First-principles data

monoclinic Mo2Sn2S7Te (#8), Nb atom occupying a Mo lattice site, 1 out of 6
functional: r²SCAN+D3(BJ)
density of states within about 0.4 eV of the Fermi energy: 0.368 states/eV per atom

BaLu2Se4 (Pnma)
functional: r²SCAN+rVV10
atomic volume: 27.4 Å³ per atom
experimental value: volume 27.54 Å³/atom (293 K, diffraction)

orthorhombic Ni5BaP2 (#71)
functional: r2SCAN
reflectivity for light of wavelength 450 nm: 45 %
reflectivity for light of wavelength 550 nm: 49 %
reflectivity for light of wavelength 633 nm: 50 %
reflectivity for light of wavelength 650 nm: 50 %

orthorhombic CrW2 (#63)
functional: r2SCAN
shear modulus: 146 GPa
Young's modulus: 377 GPa
Poisson's ratio ν: 0.29
calculated density: 16 g cm⁻³
K: 301 GPa
universal anisotropy index A^U: 0.07